First-principles data

## hafnium tantalum nitride (Hf3TaN5) in #8
r²SCAN results
volume: 12.1 Å³ per atom

## BaTe3 (barium tritelluride) in #113
HSEsol results
volume: 33.9 Å³ per atom

## calcium magnesium arsenide (CaMg2As2) in #164
PET-OMAD-S (machine-learned potential) results
volume: 22.9 Å³ per atom
experiment: volume 23.26 Å³/atom (diffraction)

## scandium zirconium germanide (ScZrGe2) in #59
r²SCAN results
volume: 18.9 Å³ per atom